{"formula": "K3Nb3W2O15", "sg": "Cmm2", "xc": "r2SCAN", "density [g/cm³]": 5.39, "energy above competing phases [meV/atom]": -2, "cohesive energy [eV/atom]": 6.14}
{"formula": "GdRhPtSi", "sg": "Cmcm", "xc": "r2SCAN", "remark": "the magnetic order is undecided", "magnetic moment [μB/atom]": 1.79}
{"formula": "magnesium hydroxide (Mg(OH)2)", "sg": "Cmc2_1", "measured": "Mg(OH)2 (P-3m1): volume = 8.20 Å³/atom (diffraction)", "xc": "r2SCAN+U+rVV10", "volume [Å³/atom]": 7.6}
{"formula": "TaSnSe4", "sg": "P2/m", "case": "sheet, 2 layers", "xc": "PBE+D3(BJ)", "cleavage energy [J/m2]": 0.46}
{"formula": "Rb3Ca2Cl7", "sg": "I4/mmm", "xc": "LDA", "electron effective mass [m_e]": 0.42}
{"formula": "C2N4TeS", "sg": "P21/m", "xc": "r2SCAN+D4", "density [g/cm³]": 3.16, "energy above competing phases [meV/atom]": 438}
{"formula": "wurtzite AlN", "sg": "P63mc", "xc": "MEAM (force field)", "lowest optical phonon at the zone centre (negative if imaginary) [cm⁻¹]": 195.4}
{"formula": "PbMgF6", "sg": "R3", "measured": "PbMgF6 (R-3): volume = 13.88 Å³/atom (diffraction)", "xc": "r2SCAN+rVV10", "volume [Å³/atom]": 14.5}